First-principles data

compound	space group	functional	bulk modulus [GPa]	measured
Rb$_{2}$PdH$_{4}$	I4/mmm	SevenNet-l3i5 (machine-learned potential)	14	-
LaRuPtSi$_{2}$	P4/nmm	SevenNet-l3i5 (machine-learned potential)	145	-
Au$_{3}$Sn$_{4}$	C2/m	r²SCAN	80	-
selenium dioxide (SeO$_{2}$)	P2$_{1}$2$_{1}$2$_{1}$	r2SCAN+rVV10	23	-
HfTi$_{8}$	I4/mmm	r²SCAN	110	-
Ni$_{2}$IrZn	Pmm2	r²SCAN	231	-
Zr$_{2}$V$_{2}$C$_{3}$	C2/m	PET-OMAD-S (machine-learned potential)	190	-
Nb$_{2}$N$_{3}$	Pnma	r²SCAN	327	bulk modulus 300 GPa (compression in a diamond anvil cell)
CrFe8	I4/mmm	r²SCAN	163	-
Cs$_{2}$NaTmCl$_{6}$	Fm$\bar{3}$m	r²SCAN	22	-
ordered Sn$_{0.75}$Ge$_{0.25}$S	Pm	rVV10	31	-
Fe$_{2}$CoGa	P4/mmm	r²SCAN	159	-
Ti$_{2}$FeRu$_{2}$Rh$_{3}$B$_{2}$	Pbam	r²SCAN	249	-
MnPd$_{5}$Si	P4/mmm	r²SCAN	166	-
BaYMnS4	P-1	r²SCAN	40	-
Ti2Nb3Cu2	C2/m	r²SCAN	147	-
cubic CsAuCl$_{3}$	-	r2SCAN+rVV10	46	-
LaPdSi	I4$_{1}$md	r²SCAN	99	-
Pb2HgSnTe4	P2/m	SevenNet-l3i5 (machine-learned potential)	38	-
PtAg$_{2}$Au$_{9}$	P4/mmm	r²SCAN	151	-
In2AlPSb2	Cm	GGA-PBEsol	53	-
body-centered cubic niobium	-	RPBE	164	bulk modulus 170 GPa (polycrystal, 293 K)
ScTa2S4	P21/m	r²SCAN	89	-
KCaBr3	Pnma	r2SCAN+rVV10	22	-
C$_{32}$H$_{20}$Cu$_{2}$Mo$_{4}$N$_{4}$O$_{17}$	P$\bar{1}$	r2SCAN+rVV10	21	-
boron monoselenide (BSe)	R$\bar{3}$m	r2SCAN+rVV10	51	-
Mg4ZnO5	P-1	r²SCAN	171	-
In$_{2}$WO$_{6}$	P4$_{2}$/mnm	r²SCAN	196	-
Sc$_{5}$Se$_{5}$S$_{2}$	C2/m	r²SCAN	80	-
C$_{5}$H$_{4}$NO$_{3}$PSn	P2$_{1}$/c	r2SCAN+rVV10	6	-
Ba$_{3}$YIr$_{2}$O$_{9}$	P6$_{3}$/mmc	r²SCAN	133	-
KBa$_{4}$Bi$_{3}$O	I4/mcm	r2SCAN+rVV10	27	-